Computed values

| formula | symmetry | case | measured | method | remark | theoretical minimum direct band gap [eV] |
|---|---|---|---|---|---|---|
| Al$_2$BP$_3$ | P3m1 | under biaxial strain of -0.8% in the (0001) plane | - | DFT-HSE06 | - | 2.151 |
| BaCaHfTiO$_6$ | I-4 | under biaxial strain of -1.5% in the (001) plane | - | PW91 | - | 2.992 |
| antifluorite sodium monosulfide | Fm-3m | under biaxial strain of +1% in the (001) plane | - | AM05 | - | 2.520 |
| cubic BAs | F-43m | - | smallest direct gap 4.12 eV (298 K, ellipsometry) | LDA (VWN) | - | 3.252 |
| Ge$_3$Si$_7$ | Imm2 | at 4 gigapascals | - | PBEsol0 | - | 1.510 |
| rhombohedral germanium(II) selenide | R3m | - | GeSe (orthorhombic layered, Pnma): smallest direct gap 1.21 eV (300 K, photoreflectance) | PBE0 | doubtful: the step to a band edge, which was taken from another method's bands, may not hold here | 1.053 |
| CuAu-ordered InGaP$_2$ | - | under biaxial strain of -2% in the (001) plane | unstrained InGaP2 (alloy, F-43m): band gap 1.9 eV (295 K) | GW (G₀W₀@PBE) | - | 1.714 |
| wurtzite aluminium nitride | - | ε_[11-20] = +3%, uniaxial | unstrained AlN (P63mc): band gap 6.0 eV (direct) | DFT (LDA) | - | 3.968 |
| zinc-blende boron monophosphide | F-43m | ε_[110] = -1%, uniaxial | BP (F-43m): smallest direct gap 4.25 eV (film, photo- and electroreflectance) | DFT-PBEsol | - | 3.213 |
| cubic K3Bi | Fm-3m | - | - | DFT-PBEsol | - | 0.252 |
| BN (boron nitride) | P-6m2 | at 3 gigapascals | BN (hexagonal (layered), P63/mmc): smallest direct gap 6.42 eV (film, 300 K, photocurrent excitation spectroscopy) | DFT (LDA) | - | 4.190 |
| hydrophilite (calcium dichloride) | - | - | band gap 10.5 eV (single crystal, XPS and quantum yield) | GW (G₀W₀@PBE) | - | 8.641 |
| ScAlN$_2$ | P3m1 | under biaxial strain of +2.4% in the (0001) plane | - | GW (G₀W₀@PBE) | - | 3.820 |
| InAlP$_2$ | P-4m2 | ε = -3.6% along [100], all other strain components zero | In0.5Al0.5P (zincblende random alloy, F-43m): smallest direct gap 2.6 eV (film, low-temperature optical absorption) | HSE06@PBE | - | 2.216 |
| Hf$_2$ZrSiO$_8$ | I-4m2 | - | - | DFT-HSE06 | - | 5.987 |
| K$_2$Ag$_2$SeTe | P4mm | ε_[001] = +0.8%, uniaxial | - | HSE06@PBE | - | 1.413 |
| Li$_2$VNbO$_6$ | R-3 | at the lattice parameters of Li$_2$TaNbO$_6$ | - | HSEsol | - | 2.370 |
| rhombohedral tetraaluminium tricarbide | R-3m | ε_[0001] = +0.8%, uniaxial | - | DFT-r2SCAN | - | 2.394 |
| MgMoN2 | P63/mmc | - | - | GW (G₀W₀@PBE) | - | 2.184 |
| B3 zinc monoxide | - | - | band gap 3.27 eV (zinc blende) | DFT-PBEsol | - | 0.617 |
| chalcopyrite ZnSiSb$_2$ | - | - | - | revPBE+D3 | - | 0.440 |
| PbTiO3 | P4mm | at 8 GPa | - | DFT-r2SCAN | - | 2.070 |
| Al$_3$PAs$_2$ | Cmc2$_1$ | ε_[010] = +3%, uniaxial | - | GW (G₀W₀@PBE) | - | 2.456 |
| rutile tin(IV) oxide | P4$_2$/mnm | under biaxial strain of +1.5% in the (001) plane | unstrained SnO2 (rutile, P42/mnm): band gap 3.8 eV (powder, UV-vis-NIR diffuse reflectance) | DFT-PBE | - | 0.879 |
| YSeH | P-6m2 | ε_[11-20] = +1.6%, uniaxial | - | revPBE | - | 1.823 |
| ZrGeO4 | I41/a | - | - | PBE0@PBE | - | 6.859 |
| SnBiSbTe$_4$ | - | nanosheet, parallel-stacked bilayer with Te directly above non-interfacial Te | - | rev-vdW-DF2 | - | 0.432 |
| β-trilithium nitride | - | - | - | GLLB-SC | - | 4.367 |
| Rb$_2$PdC$_2$ | P-3m1 | at the lattice parameters of K$_2$PdC$_2$ | unstrained Rb2PdC2 (P-3m1): smallest direct gap 2.77 eV (powder, diffuse reflectance) | DFT-PBEsol | - | 1.623 |
| Ga$_2$AlN$_3$ | P3m1 | under biaxial strain of +2% in the (0001) plane | Ga2AlN3 (alloy, P63mc): band gap 4.09 eV (film, photoluminescence peak) | DFT (LDA) | - | 2.104 |
| HfNiGe | F-43m | - | - | DFT-PBEsol | - | 1.200 |
| rock-salt BaTe | Fm-3m | +2% biaxial strain in the (110) plane | - | GW (G₀W₀@PBE) | - | 2.833 |